{"compound": "BaAg2GeS4", "space_group": "I-42m", "method": "r²SCAN", "percent change in lattice parameter a per 1% change in volume": 0.15, "percentage lattice strain Δc/c at 1% volume dilatation": 0.70}
{"compound": "La₂Hf₂O₅S₂", "space_group": "I4/mmm, tetragonal", "method": "r²SCAN", "formation energy per atom [eV per atom]": -3.45}
{"compound": "MnFeNi₆", "space_group": "P4/mmm, tetragonal", "method": "r²SCAN", "magnetic moment at the Mn site [μ_B]": 3.56, "magnetic moment at the Fe site [μ_B]": 3.16}
{"compound": "Al₄TiO₈(71-1) surface", "space_group": "C2/m, monoclinic", "system": "outermost layer Al₄TiO₈, subsurface Al₄TiO₈, from the bulk band edges", "method": "r²SCAN", "surface ionization energy [eV]": 7.95}
{"compound": "ZnTa3B8", "space_group": "P6/mmm", "method": "HSE06", "remark": "without LO-TO splitting", "highest-frequency Γ mode without LO–TO splitting [1/cm]": 841}
{"compound": "monolayer SnS on Tl(0001)", "method": "r2SCAN+rVV10", "ideal work of separation (unrelaxed) [J/m²]": 0.501, "vertical distance between the monolayer and the surface [Å]": 3.115, "WF of the contact [eV]": 3.611, "vacuum level shift on adding the 2D layer [eV]": 0.126}
{"compound": "Cs₄(O₂)₃ (caesium sesquioxide)", "space_group": "P1, triclinic", "method": "r²SCAN", "nearest-neighbour spacing d(O–O) [Å]": 1.38, "distance between the nearest cesium and oxygen atoms [Å]": 2.92}
{"compound": "Y₆BiAs₄", "space_group": "Cmcm, orthorhombic", "method": "r2SCAN+rVV10", "N(EF) including spin-orbit coupling [per eV per atom]": 0.34}
{"compound": "Sr₂Rh₄Ge₃Sb", "space_group": "P-4m2, tetragonal", "method": "r²SCAN", "remark": "metallic, and in good metals electrons carry most of the heat", "Pugh's ratio B/G": 2.71, "speed of sound (longitudinal) [km/s]": 4.63, "shear wave velocity [km/s]": 2.31, "average acoustic velocity [km/s]": 2.59, "Debye temperature (ΘD) [K]": 286, "minimal lattice thermal conductivity (k_min) [W m-1 K-1]": 0.71}
{"compound": "TiCoCuAl", "space_group": "Pmmm, orthorhombic", "method": "PBEsol", "minimum optical phonon frequency ω_min at the Γ point (imaginary modes negative) [1/cm]": 92.96, "electron-phonon coupling constant λ": 0.498, "electron mean free path λ (300 K) [nm]": 3.655}
{"compound": "PdS₂O₆F₂ (palladium(II) fluorosulfate)", "space_group": "P-3, trigonal", "method": "r2SCAN+rVV10", "Pugh's ratio B/G": 1.54, "speed of sound (longitudinal) [km/s]": 3.59, "shear wave velocity [km/s]": 2.12, "average acoustic velocity [km/s]": 2.35, "Debye temperature (ΘD) [K]": 293, "minimal lattice thermal conductivity (k_min) [W m-1 K-1]": 0.77}
{"compound": "CeRu₂Si₂", "space_group": "I4/mmm, tetragonal", "method": "PBE+D3", "local spin moment on Ce [μ_B]": 0.34}
{"compound": "MgZr₂Pd₃", "space_group": "P-3m1, trigonal", "method": "r²SCAN", "optical dielectric constant (real part, 633 nm)": -2.8, "absorptive part ε2 of the complex permittivity for 633 nm light": 10}
{"compound": "CoRhAs", "space_group": "Pnma, orthorhombic", "method": "r²SCAN", "interband ε2 at 0.5 eV": 41, "interband ε2 at 0.75 eV": 35, "interband ε2 at 1 eV": 30, "interband ε2 at 1.25 eV": 22, "interband ε2 at 1.5 eV": 22, "interband ε2 at 2 eV": 19}
{"compound": "Cu₃PSe₂S₂", "space_group": "Pmn2₁, orthorhombic", "method": "HSE06 + SOC", "undoped Seebeck coefficient at 900 K [μV/K]": -53}
{"compound": "Sr₂PdCu₃Sn₄", "space_group": "P-4m2, tetragonal", "method": "r²SCAN", "bulk resistivity times mean free path along the axis where the product is largest [×10⁻¹⁶ Ω m²]": 33.4}
{"compound": "zinc-blende BP", "space_group": "F-43m", "system": "-2.4% biaxial strain in the (111) plane", "lab value": "unstrained BP (F-43m): volume = 11.68 Å³/atom (diffraction)", "method": "PBEsol+D3(BJ)", "average volume per atom [A^3/atom]": 10.8}
{"compound": "CrP₂O₇", "space_group": "P2₁, monoclinic", "method": "r2SCAN+U", "average volume per atom [A^3/atom]": 12.4}
{"compound": "alpha-cesium chloride", "lab value": "CsCl (Pm-3m): highest zone-centre phonon = 101 cm⁻¹ (film, far-infrared transmission)", "method": "PBEsol", "remark": "without LO-TO splitting", "highest-frequency Γ mode without LO–TO splitting [1/cm]": 93}
{"compound": "Mo₃Ir₅", "space_group": "Amm2, orthorhombic", "method": "r²SCAN", "shear modulus μ [GPa]": 202, "Young's modulus E [GPa]": 508, "Poisson's ratio": 0.26, "density ρ [g/cc]": 17.8, "modulus of hydrostatic compression [GPa]": 347, "Ranganathan–Ostoja-Starzewski anisotropy index": 0.04}
{"compound": "Co₈Al", "space_group": "I4/mmm, tetragonal", "method": "r²SCAN", "density ρ [g/cc]": 8.30, "cohesive energy of the solid [eV per atom]": 4.67, "N(EF) [per eV per atom]": 0.57}
{"compound": "MgAlIrS₄", "space_group": "Imma, orthorhombic", "method": "HSE06", "calculated minimum direct band gap [eV]": 1.52, "calculated band gap in the presence of spin-orbit coupling [eV]": 1.52}
{"compound": "Ba₃Pt₂Bi₄", "space_group": "C2/m, monoclinic", "method": "r2SCAN+rVV10", "DOS at the Fermi level [per eV per atom]": 0.24}
{"compound": "TaPd₅Zn₄", "space_group": "P4/mmm, tetragonal", "method": "HSE06", "electronic density of states near the Fermi level (within about 0.2 eV) [states/eV per atom]": 0.274}